1. Ba3Sb4 (Fdd2): r2SCAN+rVV10 electron effective mass for density of states calculations 0.49 mₑ, conduction band effective density of states Nc at room temperature 8.6e+18 per cm³, E_CB2 − E_CB1 0.04 eV, valence-band hole effective mass 1.5 mₑ, density-of-states mass md* for holes 3.3 mₑ, effective density of states at the valence band edge at room temperature 1.5e+20 per cm³
2. BeTe (001) covered by ZrC: r2SCAN with HSE06 band edges (remark: this method failed a lab check: a barrier's change between two contacts on one III–V crystal; this method failed a lab check: a barrier's change between two nitrides or other such compounds on Si or Ge) electron injection barrier 1.73 eV, hole injection barrier 0.68 eV
3. K6AlO3 (P-1): PBEsol calculated energy gap 0.0 eV
4. Hf2ON2 (P1), C substituting for O (CO), under growth conditions most conducive to the defect, on the 1a site at (0.24, 0.78, 0.74): r2SCAN with HSE06 band edges (remark: further charges may be stable) formation energy at the VBM for charge state 0 4.53 eV, formation energy at the VBM for charge state -1 5.16 eV, formation energy at the VBM for charge state -2 6.39 eV
5. FrBaVSe4 (P2_1/m): r2SCAN+rVV10 average volume per atom 33 A^3/atom
6. ScVO4 (Cmcm), self-trapped hole polaron: r2SCAN EST 0.45 eV, height of the level above the top of the valence band 1.45 eV, structural distortion energy ΔE_dist 1.00 eV
7. Sc5Co2Pt (I4/mcm): r2SCAN Curie temperature TC 39 K, molecular-field ordering temperature 165 K, ΘCW 165 K, magnon bandwidth 223 meV
8. ScPt2Zn4 (P4_2/mnm): r2SCAN mean Bader charge on scandium atoms 1.70 e, mean Bader charge on platinum atoms -1.45 e, mean Bader charge on zinc atoms 0.30 e
9. Ba3PbBi6Se13 (P2_1/m): r2SCAN+rVV10 average volume per atom 30 A^3/atom; vs measured: volume 29.56 Å³/atom (diffraction)
10. PrAgGa2Al (I-4m2): r2SCAN near-Fermi-level density of states (DOS, window half-width ≈ 0.2 eV) 0.940 states/eV per atom, spin polarization P close to the Fermi level 71.52 %, largest atomic spin magnetic moment 2.208 μ_B
11. Sr2LaGaO5 (Fmmm), V on Ga's site: HSE06 double acceptor level (2−/−) above Ev 4.57 eV, double acceptor level (2−/−) below Ec 0.42 eV
12. Ti2VSe4 (C2/m): r2SCAN elastic constant C44 56.3 GPa, elastic constant C55 45.7 GPa, elastic constant C66 47.9 GPa, elastic constant C15 -10.4 GPa, elastic constant C25 3.5 GPa, elastic constant C35 10.3 GPa
13. a-SiAlOxNy (Si:Al = 53:47, O:N = 61:39): r2SCAN+rVV10 (remark: a learned potential made the glass) phonon heat capacity Cv(500 K) in the harmonic approximation 0.984 J g⁻¹ K⁻¹, phonon heat capacity Cv(600 K) in the harmonic approximation 1.05 J g⁻¹ K⁻¹
14. SrCaAuP (F-43m): PBEsol B0 55 GPa
15. BaAuGe3 (I4mm): r2SCAN L* 79, a* 3, b* value -1, CIELAB chroma C* 3
16. HgCN2 (P2_1/c), -1.5% (010) biaxial strain: r2SCAN+rVV10 lowest zone-center optical phonon frequency (negative if imaginary) 30.66 cm^-1